DFT results

Task: estimate the PBE result for aluminum antimonide (AlSb) (uniaxial [001] strain of +3%, laterally clamped).
Answer: calculated lowest direct band-gap energy E_dir 1.033 eV
Experimentally, unstrained AlSb (F-43m) has a smallest direct gap of 2.3 eV.

Task: estimate the AM05 result for rock-salt hafnium nitride (space group No. 225).
Answer: formation energy per atom -2.06 eV/atom
Experimentally, it has a formation enthalpy of -373.6 kJ/mol (298 K, Kubaschewski thermochemical tables).

Task: estimate the PBEsol result for ThAsS (space group P4/nmm).
Answer: ρ(300 K) for 8 nm × 8 nm wire 26.2 μΩ cm

Task: estimate the HSE06 result for monoclinic LaLuOSe₂ (space group No. 11).
Answer: calculated bandgap energy 2.66 eV

Q: What does r2SCAN+rVV10 give for NiO (space group Fm-3m)?
A: The calculated bandgap energy is 2.37 eV.
In experiments on it, the band gap is 4.2 eV (probably optical gap).

Task: estimate the G0W0 from HSE06 with spin-orbit coupling result for monoclinic Cd₂ZnTeO₆ (space group No. 14) (start: HSE06).
Answer: calculated bandgap energy 3.57 eV

Task: estimate the vdW-DF-cx result for monoclinic BaCCl (space group No. 12).
Answer: average volume per atom 26.7 Å³ per atom

Task: estimate the G0W0 from HSE06 result for rhombohedral CoFe₂SiO₆ (space group No. 146) (start: HSE06).
Answer: bandgap from single-shot GW on top of HSE06 2.88 eV, minimum spin-conserving direct band gap (HSE06+G0W0) 3.55 eV, CBM exchange splitting (G0W0, HSE06 starting point) 2.26 eV and VBM spin splitting (G0W0, HSE06 starting point) 0.59 eV

Task: estimate the r2SCAN result for hexagonal UPtAl (space group No. 189).
Answer: −ΔE_rxn with H2O(s) 3.17 eV per molecule

Q: What does PBEsol give for tetragonal CaMgPd₂ (space group No. 123)?
A: The intrinsic (phonon-limited) resistivity along the easy transport direction at 300 K is 6.06 μΩ cm, the ratio of the largest to the smallest principal resistivity is 1.16, the ρph(77 K) from Ziman's resistivity formula is 1.29 μΩ cm, the temperature coefficient of resistivity (TCR) due to electron-phonon scattering at 300 K is 0.35 % per K, the τ_Drude(300 K) is 23.0 fs and the plasma frequency (PBEsol) is 5.79 eV.

Q: What does r2SCAN+U give for tetragonal KMnO₃ (space group No. 99)?
A: The density is 3.50 g/cm^3 and the density of states at the Fermi level is 0.28 per eV per atom.

Task: estimate the HSE06 result for rhombohedral Gd₄C₂H₂Se (space group No. 166).
Answer: net magnetization 0.00 Bohr magnetons per atom

Task: estimate the PBEsol+DMFT at 600 K with a fixed double counting result for skutterudite LaFe₄As₁₂.
Answer: magnetic-ion character at the poorer band edge in DMFT, set to 0 if gapless or if a wide band determines the gap 0.0 %

Task: estimate the HSE06 result for tetragonal LiLuO₂ (space group No. 141).
Answer: calculated lowest direct bandgap 5.75 eV, density 7.40 g/cm^3 and ΔE vs. competing phases 14 meV per atom

Q: What does HSE06 give for trigonal ordered Hg₀.₅Cd₀.₅S (space group No. 156)?
A: The calculated lowest direct bandgap is 1.18 eV.

Q: What does PBEsol give for trigonal YGaN₂ (space group No. 156) (under biaxial strain of +2.4% in the (0001) plane) (remark: doubtful)?
A: The static relative permittivity is 15.9.

Task: estimate the r2SCAN result for monoclinic Er₄Al₂O₉ (space group No. 14).
Answer: density 7.30 g/cm^3 and ΔE vs. competing phases 33 meV per atom

Q: What does PBEsol give for tetragonal ordered Hf₀.₂₅Zr₀.₇₅C (space group No. 123)?
A: The electrical resistivity at 300 K is 17.1 μΩ cm.

Task: estimate the r2SCAN+rVV10 result for rhombohedral In₂TeSe₂ (space group No. 166).
Answer: net magnetization 0.00 Bohr magnetons per atom

Q: What does r2SCAN+rVV10 give for monoclinic AgAuBr₃Cl (space group No. 9) (nonmagnetic calculation)?
A: The calculated lowest direct bandgap is 0.84 eV.

Task: estimate the r2SCAN+U result for orthorhombic iron oxybromide (FeOBr) (space group No. 59).
Answer: formation energy per atom -1.23 eV/atom

Task: estimate the r2SCAN result for CaHgZn (space group P63/mmc).
Answer: average volume per atom 23.1 Å³ per atom

Task: estimate the PBE result for a 2D sheet of molybdenum disulfide (MoS₂).
Answer: lowest zone-centre optic mode frequency (negative when imaginary) 275.6 1/cm

Task: estimate the PBEsol result for tr3-calcium disilicide (uniaxially strained by +2.4% along [11̄00]).
Answer: density of states within about 0.2 eV of the Fermi energy 0.252 states/eV per atom, mean magnitude of the group velocity on the Fermi surface 4.202 10⁵ m/s, Drude ħω_p (rms average over x, y and z) 2.546 eV, orientation-averaged ρλ product 37.57 10⁻¹⁶ Ω m², energy relative to the unstrained structure 4.306 meV per atom and σ (uniaxial, tension positive) 2.692 GPa